First-principles data

| crystal | space group | system | functional | result |
|---|---|---|---|---|
| cubic CaGeF₆ | Fm-3m, cubic | - | a hybrid's calculation of manganese's light (HSE06 ΔSCF on r²SCAN+U's structure, scaled to measurement) | luminescence energy of divalent manganese 2.554 eV |
| tetragonal Ba₂AgZn₇ | P-4m2, tetragonal | Cd(Zn) (site 3 of 5), 1 out of 28 | r2SCAN | average bond length at the dopant site (4 nearest neighbors) 2.740 Å; relative change in volume per atom 0.891 % |